First-principles data

Crystal; Space group; Case; Method; Remark; Result; experimental value
Mg4GeSi; P4/mmm; -; r2SCAN with spin–orbit coupling; The undoped crystal's own electrons and holes change the coefficient by 10 μV/K or more up to 10¹⁹ per cm³ at 600 K and up to 10²⁰ at 900 K, and the second set's often at heavier doping and lower temperature too. Those values hang on the gap, and on giving electrons and holes the same relaxation time. r2SCAN usually makes a gap too narrow. HSE06 gives these bands a gap of 0.39 eV; "intrinsic thermopower at room temperature with a scattering rate proportional to the density of states -469 μV/K; intrinsic thermopower at 600 K with a scattering rate proportional to the density of states -242 μV/K; intrinsic thermopower at 900 K with a scattering rate proportional to the density of states -164 μV/K"; -
CoNiIr; C2/m; -; DFT (r2SCAN); -; "Co-3d N(EF) per eV per Co atom 0.96; Ni-3d N(EF) per eV per Ni atom 0.97; Ir-5d N(EF) per eV per Ir atom 0.75"; -
La3CBi (001); Pnma; La termination above Bi; r2SCAN+rVV10; -; direction-averaged surface stress (tensile positive) 0.3 N/m; -
SrNiTiS3; P21/m; -; DFT (r2SCAN); -; "energy above the hull (EAH) 22 meV atom⁻¹; atomization energy per atom 4.92 eV/atom; mass density 4.25 g/cc"; -
pyrite-type PtSb2; Pa-3; -1.5% biaxial strain in the (001) plane; hybrid DFT (HSE06); -; cell volume per atom 22.0 Å^3/atom; unstrained PtSb2 (Pa-3): volume = 22.28 Å³/atom (diffraction)
AuIrSe2; R-3m; CB electrons; r2SCAN with spin–orbit coupling; The undoped crystal's own electrons and holes change the coefficient by 10 μV/K or more up to 10¹⁹ per cm³ at 900 K, and the second set's often at heavier doping and lower temperature too. Those values hang on the gap, and on giving electrons and holes the same relaxation time. r2SCAN usually makes a gap too narrow. HSE06 gives these bands a gap of 1.40 eV; "maximum PF/τ at room temperature 16 ×10¹⁰ W/(m K² s); maximum PF/τ at 600 K 44 ×10¹⁰ W/(m K² s); maximum PF/τ at 900 K 84 ×10¹⁰ W/(m K² s)"; -
NbAs; R3m; -; DFT (r2SCAN); -; "basal-plane ρλ 12.99 10⁻¹⁶ Ω m²; product of resistivity and electron mean free path along the c direction 34.36 10⁻¹⁶ Ω m²"; -
La2YMnS5; Cmc21; -; DFT (r2SCAN); -; "number of electrons in occupied 5d states per La atom 1.8; number of electrons in occupied 4f states per La atom 0.2; occupied La 4f band center relative to the Fermi level -3.28 eV; number of electrons in occupied 4d states per Y atom 1.9; number of electrons in occupied 3d states per Mn atom 5.4; occupied Mn 3d band center relative to the Fermi level -4.21 eV"; -
Ga2GeCl8; C2/m; -; hybrid DFT (HSE06); -; calculated band gap 4.58 eV; -
Li3CoO4; Cmmm; -; DFT (PBEsol); not the ground state; lowest zone-center optical phonon frequency (negative if imaginary) 194.4 cm-1; -
molybdenum monocarbide (11-20) (P-6m2) deposited on HZO(10-2) (P21) [ferroelectric hafnia (210)]; -; -; r2SCAN+rVV10; this method failed a lab check: work of separation; work of separation 2.07 J m-2; -
La4Sn2I3; P-3m1; -; optB86b-vdW; -; "mass density 5.79 g/cc; formation energy ΔEcp relative to the most competing phases 16 meV atom⁻¹; electronic density of states at the Fermi level N(EF) 0.35 per eV per atom"; -
Ba10Ag4Au; R-3m; -; DFT (r2SCAN); -; bulk resistivity times mean free path along the axis where the product is largest 22.7 ×10⁻¹⁶ Ω m²; -
NiRhIr2; C2/m; -; DFT (r2SCAN); -; "number of electrons in occupied 3d states per Ni atom 8.7; occupied Ni 3d band center relative to the Fermi level -2.17 eV; number of electrons in occupied 4d states per Rh atom 8.2; occupied Rh 4d band center relative to the Fermi level -3.23 eV; number of electrons in occupied 5d states per Ir atom 7.9; occupied Ir 5d band center relative to the Fermi level -3.78 eV"; -
ordered Sr0.25Ca0.75Cl2; Pm-3m; -; rVV10; -; "polycrystalline transverse sound velocity 2.291 km s⁻¹; Debye temperature from elastic wave velocities 259.5 K"; -
Cu2CoTi3S8; R-3m; -; hybrid DFT (HSE06); -; "maximum magnitude of the atomic-sphere moment μ(Co) 0.87 Bohr magnetons; maximum magnitude of the atomic-sphere moment μ(Ti) 0.14 Bohr magnetons"; -